{"compound": "cubic CuGeMgPd", "space_group": "#216", "method": "r2SCAN", "nearest-neighbour bond length d(Mg–Cu) [Å]": 2.67, "nearest-neighbour bond length d(Mg–Pd) [Å]": 2.67, "nearest-neighbour bond length d(Pd–Ge) [Å]": 2.67}
{"compound": "tetragonal AgCsO", "space_group": "#139", "method": "r²SCAN+rVV10", "nearest-neighbour bond length d(Ag–O) [Å]": 2.05, "nearest-neighbour bond length d(Cs–O) [Å]": 2.95}
{"compound": "orthorhombic C7H6N2O2S", "space_group": "#33", "method": "r²SCAN+rVV10 shifted to the HSE06 gap", "calculated absorption edge offset above Eg [eV]": 0.23, "direct optical absorption onset E_onset at 10 μm⁻¹ [eV]": 3.02, "α at 589 nm (direct transitions only) [per μm]": 0.00, "ideal solar cell efficiency for a 0.5 μm thick absorber with direct absorption only [%]": 9.0}
{"compound": "trigonal TaW2", "space_group": "#164", "method": "r2SCAN", "interband imaginary permittivity ε″ at 0.5 eV": 36, "interband imaginary permittivity ε″ at 0.75 eV": 31, "interband imaginary permittivity ε″ at 1 eV": 31, "interband imaginary permittivity ε″ at 1.25 eV": 31, "interband imaginary permittivity ε″ at 1.5 eV": 27, "interband imaginary permittivity ε″ at 2 eV": 22}
{"compound": "hexagonal HTeY", "space_group": "#187", "method": "PBEsol+SOC", "calculated bandgap [eV]": 1.32}
{"compound": "CdHgZnS3", "space_group": "P21", "system": "(100) surface, 12.0 Å film", "method": "LDA", "remark": "doubtful: it includes the strain energy of another functional's geometry", "surface energy σ [J/m²]": 0.43}
{"compound": "trigonal BaF6MnSn", "space_group": "#143", "method": "r²SCAN+U shifted to the HSE06 gap", "direct optical absorption onset E_onset at 1 μm⁻¹ [eV]": 5.45, "calculated absorption edge offset above Eg [eV]": 0.12, "direct optical absorption onset E_onset at 10 μm⁻¹ [eV]": 5.88, "α at 589 nm (direct transitions only) [per μm]": 0.00, "ideal solar cell efficiency for a 0.5 μm thick absorber with direct absorption only [%]": 0.0}
{"compound": "orthorhombic Y3Zn2", "space_group": "#65", "method": "SOGGA", "N(E) within ~0.2 eV of EF [states/eV per atom]": 1.353}
{"compound": "trigonal Li4P2S6", "space_group": "#164", "system": "missing Li atom, 6h position, fractional coordinates 0.33, 0, 0.5, optimal growth conditions for forming this defect", "method": "r²SCAN with HSE06 band edges", "remark": "further charges may be stable", "defect formation energy ΔHD,q (q = 0, EF = EV) [eV]": 0.93, "defect formation energy ΔHD,q (q = -1, EF = EV) [eV]": 1.50}
{"compound": "tetragonal Si3Y4Zr", "space_group": "#140", "method": "r2SCAN", "D_calc [g/cc]": 4.68, "energy above the convex hull of competing phases [meV per atom]": 73, "cohesive energy [eV per atom]": 5.25, "density of states at the Fermi energy [per eV per atom]": 0.64}
{"compound": "Zn2Cr2O7", "space_group": "Cm", "method": "r²SCAN+U", "μ0M [T]": 0.18}
{"compound": "rhombohedral ErK4S8Tb3", "space_group": "#166", "method": "r²SCAN+rVV10 shifted to the HSE06 gap", "refractive index perpendicular to the c axis at 589 nm": 2.31, "index of refraction for c-polarized light (589 nm)": 2.17}
{"compound": "hexagonal Au3Pt2Sc3", "space_group": "#189", "method": "r2SCAN", "unscreened plasma energy of the conduction electrons [eV]": 3.87, "minimum unscreened plasma energy over polarizations [eV]": 3.41, "ħω of the lowest plasmon [eV]": 11.16, "localised surface plasmon Q factor (−ε1/ε2) for 633 nm light": 0.12, "solar absorptance of an opaque sample [%]": 41, "luminous transmittance of a 10 nm thick film [%]": 28}
{"compound": "tetragonal Al5HfPt", "space_group": "#123", "method": "r2SCAN", "unscreened plasma energy of the conduction electrons [eV]": 5.13, "minimum unscreened plasma energy over polarizations [eV]": 3.75, "ħω of the lowest plasmon [eV]": 17.16, "localised surface plasmon Q factor (−ε1/ε2) for 633 nm light": 0.11, "solar absorptance of an opaque sample [%]": 40, "luminous transmittance of a 10 nm thick film [%]": 24}
{"compound": "CsSbS2", "space_group": "R3m", "method": "PBEsol", "volume per atom [Å^3/atom]": 28.3, "measured": "CsSbS2 (P21/c): volume = 32.64 Å³/atom (diffraction)"}
{"compound": "Bi2Ge3Te6", "space_group": "R3m", "system": "electrons", "method": "r²SCAN+SOC", "remark": "The undoped crystal's own electrons and holes change the coefficient by 10 μV/K or more up to 10²⁰ per cm³ at 300 K, up to 10²⁰ at 600 K and up to 10²¹ at 900 K, and the second set's often at heavier doping and lower temperature too. Those values hang on the overlap, and on giving electrons and holes the same relaxation time. r2SCAN can close a real gap. HSE06 gives these bands no gap", "S (900 K, doping 1e+21 cm⁻³) [μV/K]": -64}